formula & space group & theory & result & experimental value \\
\hline
RbNb$_4$Br$_{11}$ & No. 51 & r²SCAN+rVV10 & gap slope with pressure -11.2 meV/GPa; computed gap slope with log volume 0.30 eV; computed least direct gap slope with log volume 0.09 eV; hydrostatic bulk modulus 26.9 GPa & - \\
Cu2PdO4 & P-1 & r2SCAN & gap slope with pressure 1.0 meV/GPa; computed gap slope with log volume -0.16 eV; computed least direct gap slope with log volume -1.16 eV; log moment slope with log volume -0.22; hydrostatic bulk modulus 158 GPa & - \\
Mn3PdO8 & R-3m & r²SCAN+U+rVV10 & gap slope with pressure -28.4 meV/GPa; computed gap slope with log volume 1.35 eV; computed least direct gap slope with log volume 1.36 eV; log moment slope with log volume 0.11; hydrostatic bulk modulus 47.4 GPa & - \\
BaLaCuTe3 & Cmcm & r²SCAN+rVV10 & gap slope with pressure -43.5 meV/GPa; computed gap slope with log volume 1.63 eV; computed least direct gap slope with log volume 0.46 eV; hydrostatic bulk modulus 37.4 GPa & - \\
Li$_2$SrNb$_2$O$_7$ & No. 139 & r2SCAN & gap slope with pressure 12.0 meV/GPa; computed gap slope with log volume -1.10 eV; computed least direct gap slope with log volume 0.39 eV; hydrostatic bulk modulus 92.0 GPa & - \\
urea (CH4ON2) & P-421m & r²SCAN+rVV10 & gap slope with pressure 72.2 meV/GPa; computed gap slope with log volume -1.34 eV; computed least direct gap slope with log volume -1.34 eV; hydrostatic bulk modulus 18.6 GPa & bulk modulus 11.1 GPa (293 K, adiabatic) \\
CuNiF$_4$ & No. 14 & r²SCAN+U & gap slope with pressure -12.4 meV/GPa; computed gap slope with log volume 1.39 eV; computed least direct gap slope with log volume 1.45 eV; log moment slope with log volume 0.12; hydrostatic bulk modulus 113 GPa & - \\
CsTeSe$_3$ & No. 14 & r²SCAN+rVV10 & gap slope with pressure -73.3 meV/GPa; computed gap slope with log volume 1.33 eV; computed least direct gap slope with log volume 1.14 eV; hydrostatic bulk modulus 18.1 GPa & - \\
ordered Cs$_{1.5}$K$_{0.5}$TeO$_4$ & No. 164 & r2SCAN & gap slope with pressure 52.6 meV/GPa; computed gap slope with log volume -1.20 eV; computed least direct gap slope with log volume -1.25 eV; hydrostatic bulk modulus 22.8 GPa & - \\
ordered Sr$_{0.5}$Ca$_{0.5}$Te$_{0.5}$Se$_{0.5}$ & No. 160 & r²SCAN+rVV10 & gap slope with pressure -62.6 meV/GPa; computed gap slope with log volume 2.75 eV; computed least direct gap slope with log volume 1.67 eV; hydrostatic bulk modulus 43.9 GPa & - \\
CaLa$_2$Ta$_2$N$_6$ & No. 139 & r2SCAN & gap slope with pressure -5.0 meV/GPa; computed gap slope with log volume 0.71 eV; computed least direct gap slope with log volume 0.73 eV; hydrostatic bulk modulus 144 GPa & - \\
tetragonal MgFeSi₄O₁₀ & P4/ncc & r²SCAN+U & gap slope with pressure 0.3 meV/GPa; computed gap slope with log volume -0.03 eV; computed least direct gap slope with log volume -0.03 eV; log moment slope with log volume -0.02; hydrostatic bulk modulus 117 GPa & - \\